Formula	Space group	Case	lab value	Method	Remark	Result
Mg2PdIn5	Cmcm	-	-	r2SCAN	-	states at the Fermi level 0.33 per eV per atom
Ag₃GdTe₃	#148	-	-	r2SCAN+rVV10	-	band centre from the valence band top (filled shells, Te 5s) -11.36 eV; electrons per atom (filled shells, Te 5p) 4.7; band centre from the valence band top (filled shells, Te 5p) -2.76 eV
MoWTeSe₃	#187	-	-	HSE06	-	calculated least direct gap 1.04 eV; calculated band gap with spin-orbit coupling 0.85 eV; calculated least direct gap with spin-orbit coupling 0.85 eV
AlFe₆Ge(001) surface	#123	-	-	r2SCAN	-	surface energy 1.9 J/m2
Nb2Se3S	P3m1	-	-	r2SCAN+rVV10	-	field gradient Vzz (S) -2.58 ×10²¹ V/m²; field gradient's asymmetry (S) 0.00; quadrupole coupling size (S) 4.33 MHz; highest NQR line (S) 2.17 MHz
TaCr3Al2C2	P3m1	-	-	r2SCAN	-	states at the Fermi level 0.51 per eV per atom
Sr3TiMo2O9	C2	-	-	r2SCAN+U	-	volume 13 Å³/atom
RhNaRb₂Br₆(112̄0) surface	#164	slab thickness = 11.0 Å	-	mBEEF	doubtful: it includes the strain energy of another functional's geometry	surface energy 0.2 J/m2
Zn₂HgCdSe₄	#111	-	-	MACE-MPA-0 (machine-learned potential)	-	elastic constant C44 24.95 GPa; Poisson's ratio (Hill average) 0.336; longitudinal speed of sound in a polycrystal 3.457 km/s; transverse speed of sound in a polycrystal 1.719 km/s; elastic Debye temperature 191.6 K
AlZn₅Ni₆	#10	-	-	r2SCAN	-	elastic constant (C11) 310 GPa; elastic constant (C12) 129 GPa; elastic constant (C13) 73.5 GPa; elastic constant (C22) 268 GPa; elastic constant (C23) 118 GPa; elastic constant (C33) 321 GPa
Cu₂RhMg₂	#166	-	-	r2SCAN	-	states at the Fermi level 0.37 per eV per atom
CoLuC₂	#38	-	Debye temperature = 444 K (orthorhombic CeNiC2-type, calorimetric, low temperature specific heat)	rVV10	-	longitudinal speed of sound 5.70 km/s; transverse speed of sound 3.22 km/s; Debye temperature 465 K
Al₂Sr₃Si₃	#63	-	-	r2SCAN	-	volume 26 Å³/atom
Ba2CaWO6	I4/m	Ba vacancy	-	r2SCAN with HSE06 band edges	further charges may be stable	zero phonon line (electron capture at charge -1) 3.11 eV; relaxation energy (electron capture at charge -1) 1.34 eV; mean phonon energy (electron capture at charge -1) 51 meV; lower bound on the Huang Rhys factor (electron capture at charge -1) 26.3; classical barrier to nonradiative capture (electron capture at charge -1) 0.58 eV; emission peak if radiative (electron capture at charge -1) 1.77 eV
YLiBr₄	#10	+2% [010] uniaxial strain	-	HSE06+BSE	-	binding energy of the lowest direct exciton 0.798 eV; refractive index at 589 nm with excitons 2.022
MnYCsTe₃	#63	-	-	r2SCAN+rVV10	-	energy above hull 0.0 meV/atom; cohesive energy 4.02 eV/atom; density 5.05 g/cm³; formation energy with spin-orbit coupling -1.331 eV/atom
MnPbCs₂Cl₆	#225	-	-	HSE06	-	sizes of the largest moments within atomic spheres (Mn) 4.47 μB
Ca3TiO5	Pnma	-	-	PET-MAD, harmonic, on a structure that the potential relaxed and DFT didn't	-	lowest optical phonon at Γ (negative if imaginary) by a learned potential 56 cm⁻¹; highest phonon at Γ without the LO shift by a learned potential 829 cm⁻¹; lowest phonon among the waves that double the cell (negative if imaginary) by a learned potential 49 cm⁻¹; most imaginary phonon (negative, or 0 if there is none) by a learned potential 0 cm⁻¹; top of the phonon spectrum by a learned potential 840 cm⁻¹; mean phonon frequency by a learned potential 330 cm⁻¹
InAgSeS	#9	calculated at 300 K	-	r2SCAN+rVV10	-	frequency below which heat is carried in 100 nm grains (50%) 38 cm-1; frequency below which heat is carried in 100 nm grains (90%) 125 cm-1
AlInO₃	#148	-	-	TM	-	formation energy -2.4 eV/atom
CaYNi2P2	P-3m1	-	-	r2SCAN	-	interband ε2 (3 eV) 5.0; interband ε2 (5 eV) 7.9
Cd4ZnO5	R3m	-	-	r2SCAN	may be too low, without LO-TO splitting	highest phonon frequency 554 cm-1
Zr₂Hf₁₄C₉	#166	-	-	r2SCAN	-	volume 16 Å³/atom
hexagonal Hf₅Ge₃ (101̄0)/cubic niobium-tin (100) stack	-	-	-	r2SCAN+rVV10	-	work of separation 3.77 J/m²; shortest distance across 2.51 Å; contact potential 0.174 eV
cubic strontium nickel tungstate	#225	-	-	r2SCAN+U	-	mean Bader basin volume (Sr) 15.9 Å³; mean Bader basin volume (Ni) 8.2 Å³; mean Bader basin volume (W) 8.2 Å³; mean Bader basin volume (O) 12.5 Å³
TlSmTe2	R-3m	at 300 K	-	r2SCAN+rVV10	-	frequency below which heat is carried (50%) 28 cm-1; frequency below which heat is carried (90%) 98 cm-1
P-4m2 HgCdTe2(001) [zincblende (100)] on P21/c TaON(11-1)	-	-	-	r2SCAN+rVV10 with HSE06 band edges	-	valence offset (film less substrate) 2.25 eV; conduction offset (film less substrate) -0.395 eV
Al₃Zn₂Hf	#65	-	-	r2SCAN	-	interband ε2 (3 eV) 29; interband ε2 (5 eV) 8.5
RhMgF₆	#149	-	-	r2SCAN + SOC	-	magnetic anisotropy constant -9.09 MJ/m³; magnetic anisotropy energy -5.3 meV per magnetic atom
CdMg₄S₅	#119	S-site vacancy (V_{S}), 4f position, fractional coordinates 0, 0.5, 0.05	-	r2SCAN with HSE06 band edges	-	zero phonon line (hole capture at charge +1) 1.94 eV; relaxation energy (hole capture at charge +1) 1.18 eV; mean phonon energy (hole capture at charge +1) 19 meV; lower bound on the Huang Rhys factor (hole capture at charge +1) 61.9; classical barrier to nonradiative capture (hole capture at charge +1) 0.12 eV; emission peak if radiative (hole capture at charge +1) 0.76 eV
CaYPd6	P-6m2	-	-	r2SCAN	-	unscreened plasma energy of free electrons 3.77 eV; lowest plasmon 9.54 eV; sunlight absorbed by an opaque piece 47 %; daylight through a 10 nm film 29 %; width of hyperbolic range 0.00 eV; mean interband ε2 from 800 to 2500 nm 26
Sn₄SiAs₆	#9	-	-	r2SCAN+rVV10	-	states at Fermi level with spin-orbit coupling 0.06 per eV per atom